Calculations on V2MoRh in P4/mmm with r2SCAN yield a plasma frequency of 4.69 eV, a rms Fermi velocity of 3.42 ×10⁵ m/s, a resistivity times mean free path of 9.01 ×10⁻¹⁶ Ω m², a lowest plasma frequency of 4.65 eV, a highest plasma frequency of 4.75 eV and a resistivity times mean free path along best axis of 8.41 ×10⁻¹⁶ Ω m². With r2SCAN, we obtain for CaO3 in Aea2 an electron Frohlich coupling of 4.97, an electron polaron binding of 225 meV, an electron polaron mass of 6.5 m_e, a hole Frohlich coupling of 5.70 and a mean longitudinal polar phonon of 42 meV. Calculations on NaLu(CO3)2 in C2/c with r2SCAN yield a nearest neighbours (C–O) of 1.28 Å, a nearest neighbours (Lu–O) of 2.18 Å and a nearest neighbours (Na–O) of 2.38 Å. Calculations on YBi3Se6 in P21/m with r2SCAN+rVV10 yield a mean Bader charge (Y) of 1.96 e, a mean Bader charge (Bi) of 1.14 e and a mean Bader charge (Se) of -0.90 e. With r2SCAN+rVV10, we obtain for Ba3BiO3Cl3 in Pnma (for T = 300 K) a frequency below which heat is carried in 100 nm grains (50%) of 30 cm-1 and a frequency below which heat is carried in 100 nm grains (90%) of 142 cm-1. Calculations on GaAl2N3 in I-4m2 (ε_[001] = -1.5%, uniaxial) with HSE06+BSE yield a refractive index at 589 nm with excitons of 2.304. As measured, GaAl2N3 (alloy, P63mc) has a refractive index of 2.211 (film, along c, prism coupling at 632.8 nm). With r2SCAN, we obtain for Pd2AuGa8 in C2/m a mean Bader basin volume (Pd) of 18.9 Å³, a mean Bader basin volume (Au) of 22.2 Å³ and a mean Bader basin volume (Ga) of 15.1 Å³. Calculations on RbAsPo2 in R-3m with r2SCAN+rVV10 yield a hole mass (in the ab plane) of 0.59 m_e and a hole mass (along c) of 9.3 m_e. With r2SCAN, we obtain for ordered LaMg0.5Zn1.5Au2 in P-4m2 a mean Bader charge (La) of 1.64 e, a mean Bader charge (Mg) of 1.51 e, a mean Bader charge (Au) of -1.31 e and a mean Bader charge (Zn) of 0.14 e. With r2SCAN+rVV10, we obtain for LaAgSn2Se4 in P2/m a field gradient Vzz (Ag) of 1.99 ×10²¹ V/m², a field gradient's asymmetry (Ag) of 0.14, a field gradient Vzz (La) of -3.66 ×10²¹ V/m², a field gradient's asymmetry (La) of 0.61, a quadrupole coupling size (La) of 18.2 MHz and a highest NQR line (La) of 3.75 MHz. Calculations on Rh6Zn5Ge in Cmmm with r2SCAN yield a formation energy of -0.53 eV per atom. Calculations on PbCu2MnCl8 in P-1 with HSE06 yield a calculated least direct gap of 0.31 eV. Calculations on rhombohedral lanthanum orthoferrite in R-3c (ε_[11-20] = +2%, uniaxial) with PBEsol+DMFT yield a largest lasting moment of a d shell in the paramagnet of 4.647 μB and a largest instantaneous moment of a d shell of 4.679 μB. Calculations on ScNi2In in P63/mmc with r2SCAN yield a permittivity at 633 nm (ε1) of 2.4 and a permittivity at 633 nm (ε2) of 17. Calculations on La6GeSb5 in C2/m with r2SCAN+rVV10 yield an elastic constant (C11) of 91.3 GPa, an elastic constant (C12) of 33.3 GPa, an elastic constant (C13) of 46.3 GPa, an elastic constant (C22) of 92.3 GPa, an elastic constant (C23) of 47.2 GPa and an elastic constant (C33) of 77.9 GPa. With r2SCAN, we obtain for Sc4Al4O11 in P1 a density of 4.16 g/cm³, an energy above competing phases of 93 meV/atom and a cohesive energy of 6.64 eV/atom. Calculations on a Se-for-P substitution (Se_P) in Ag3P11 in Cm (Wyckoff site 2a, x = 0.81, y = 0, z = 0.04) with r2SCAN with HSE06 band edges yield a transition level above valence band (+1/0) of 0.91 eV, a transition level below conduction band (+1/0) of 0.53 eV, a transition level above valence band (0/-1) of 1.04 eV and a transition level below conduction band (0/-1) of 0.41 eV. With HSE06, we obtain for a B-for-Si substitution paired with a F interstitial (B_Si–F_i) in 4H-silicon carbide (remark: B_Si–F_i can rearrange into a lower defect; shallow levels aren't counted) a highest stable charge of 0 e and a lowest stable charge of -2 e. Calculations on RbBaScSi3O9 in P21/c with r2SCAN yield an energy above hull of 0.0 meV/atom, a cohesive energy of 6.28 eV/atom and a density of 3.89 g/cm³. With Boltzmann equation in r2SCAN, we obtain for Cd2SiO5 in Imm2 a share of the lattice thermal conductivity that is tunnelling between modes in r2SCAN at 300 K of 18.76 %, a ratio of the best direction's lattice thermal conductivity to the worst's at 300 K by the Boltzmann equation in r2SCAN of 1.14, a lattice thermal conductivity in its worst direction at 300 K by the Boltzmann equation in r2SCAN of 1.28 W/(m K), a mean width of the phonons, as a share of their frequency, in r2SCAN at 300 K of 6.1 % and a mean lattice thermal conductivity at 300 K by the Boltzmann equation in r2SCAN of 1.40 W/(m K). Calculations on Ni19Ge12 in C2 with r2SCAN yield a mean energy of a set of vacancies of 0.62 eV. Calculations on Rb2AgPa2Se6 in C2/m with r2SCAN+rVV10 yield a site moments (Pa) of 0.47 μB. With r2SCAN+rVV10, we obtain for HgMnAl4Se8 in P-4 a hole mass (in the ab plane) of 3.1 m_e and a hole mass (along c) of 2.0 m_e. With r2SCAN with HSE06 band edges, we obtain for a Cu interstitial (Cu_i) in BeCN2 in I-4m2 (growth conditions giving the lowest defect formation energy) a formation energy with Fermi level at valence band top (charge +1) of 1.31 eV. Calculations on Li2BaTiO4 in I-42m with r2SCAN yield a static dielectric constant of 11.1. With r2SCAN, we obtain for ordered Ba0.5Sr0.5Nb2O6 in P4/mmm a formation energy of -3.04 eV per atom. Calculations on AlN(10-10) covered by RhAs with r2SCAN with HSE06 band edges (remark: this method failed its lab check) yield an electron barrier of 3.03 eV and a hole barrier of 2.58 eV. With r2SCAN+rVV10, we obtain for VCrB2 in Amm2 (10 GPa) a volume of 8.3 Å³ per atom. Calculations on ZrPt9Sb2 in P4/mmm with r2SCAN yield an electrons per atom (filled shells, Sb 5p) of 3.1 and a band centre from the Fermi level (filled shells, Sb 5p) of -5.17 eV. Calculations on bismuth pentafluoride (BiF5) in I4/m with r2SCAN+rVV10 and r2SCAN yield a strongest Raman line of 576 cm-1, a strongest Raman line percent of area of 74, a strongest Raman line efficiency of 550 ×10⁻⁹ per cm per sr, a total Raman efficiency of 740 ×10⁻⁹ per cm per sr and a mean electronic permittivity of 2.61. With r2SCAN with HSE06 band edges, we obtain for an Y-site vacancy (V_Y) in yttrium orthoaluminate perovskite a unpaired electrons (charge -2) of 1 and a unpaired electrons (charge -3) of 0.00. With HSE06, we obtain for a H interstitial (H_i) in magnesium diselenite (MgSe2O5) in Pbcn a transition level above valence band (+1/-1) of 2.77 eV and a transition level below conduction band (+1/-1) of 1.62 eV.